First-principles data

Crystal	Symmetry	Case	Method	Volume [Å^3/atom]	observed
LaFeGaAl₂	P4/mmm, No. 123	-	DFT-r2SCAN	19.4	-
Sc₅GaS₄	I4/m, No. 87	-	DFT-r2SCAN	18.4	-
NaAlTe₂	C2/c, No. 15	-	DFT-r2SCAN	31.4	-
CuHf	Pm-3m, No. 221	-	DFT-PBEsol	16.3	-
AuSnBi	F-43m, No. 216	-	SCAN	26.6	-
ordered Mo₀.₅W₀.₅Pt₂Co	Amm2, No. 38	periodic 1/1 multilayer	SevenNet-l3i5 (machine-learned potential)	14.4	-
wurtzite beryllium selenide	P6₃mc, No. 186	-	DFT (LDA)	16.5	-
LaMnF₆	P2₁/c, No. 14	-	r²SCAN+U	13.8	-
Mg4PtSn	C2/c	-	DFT-r2SCAN	21.9	-
Y5CoBi2	Pnma	-	r²SCAN+rVV10	27.3	-
C14H8S6	P21/c	at 2 GPa	rVV10	11.6	C14H8S6 (P21/c) at ambient pressure: volume 13.42 Å³/atom (298 K, diffraction)
Mg2SnGeP4	I-4	-	DFT-r2SCAN	23.4	-